tetradymite (Bi2Te2S)
functional: r2SCAN
total magnetic moment per atom: 0.00 μ_B/atom

hcp Sc
functional: PBEsol
remark: without LO-TO splitting
highest phonon wavenumber at q = 0 (without LO–TO splitting): 235 cm-1
experiment: highest zone-centre phonon = 230.5 cm⁻¹ (inelastic neutron scattering)

cubic HfNi2Ga in Fm-3m
functional: PET-OMAD-S (machine-learned potential)
bulk modulus B0: 162 GPa

cubic perovskite CsMgH3
functional: r2SCAN
E_f: -0.28 eV per atom

rhombohedral Ti2CN in R-3m
functional: PBEsol
wavenumber of the lowest optical phonon at the Γ point: 234 cm-1
ω_max(Γ) without LO-TO splitting: 713 cm-1

delafossite YCuO2 in R-3m
functional: MACE-MPA-0 (machine-learned potential)
atomic volume: 15.9 Å³/atom

InBr in I41/amd
functional: r²SCAN+rVV10
E_f: -0.74 eV per atom
experiment: InBr (Cmcm): formation enthalpy = -175.3 kJ/mol (298 K)

Hg2UO4 in C2/m
functional: r²SCAN+rVV10
bulk modulus B0: 95 GPa